When W2Ru5GaB2 [P4/mbm, no. 127] is calculated with r²SCAN, the permittivity at 633 nm (ε1) is 10 and the permittivity at 633 nm (ε2) is 28.

We ran r²SCAN on TaRhPd2 [P4/mmm, no. 123] and found that its reflectance (450 nm) is 61 %, its reflectance (550 nm) is 62 %, its reflectance (633 nm) is 62 % and its reflectance (650 nm) is 62 %.

We ran r²SCAN on KZnP [P4/nmm] and found that its volume is 22.3 Å³ per atom. In the lab, KZnP (P63/mmc) shows a volume of 24.48 Å³/atom (diffraction).

We ran r²SCAN on paired Hg-on-Pb and Pb-on-Hg antisites in SrHgPb [P63mc, no. 186] (charge: 0) and found that its energy to exchange two nearby atoms is 0.28 eV.

We ran r²SCAN on Mg2GeO4 [Imma] and found that its energy above hull is 52 meV/atom, its cohesive energy is 5.18 eV/atom and its density is 4.26 g/cm³. In the lab, Mg2GeO4 (olivine, Pnma) shows a density of 4.029 g/cm³ (single crystal, 298 K).

When Hf4VIn3 [P4/mmm, no. 123] is calculated with r²SCAN, the states at the Fermi level is 0.75 per eV per atom.

When Ta4CN [C2/m] is calculated with r²SCAN, the lattice constant a is 11.16 Å, the lattice constant b is 3.098 Å and the lattice constant c is 5.369 Å.

We ran MACE-MPA-0 (machine-learned potential) on ScTiCo4Al2 [P4/mmm, no. 123] (remark: without LO-TO splitting) and found that its highest zone-center phonon is 359 cm⁻¹.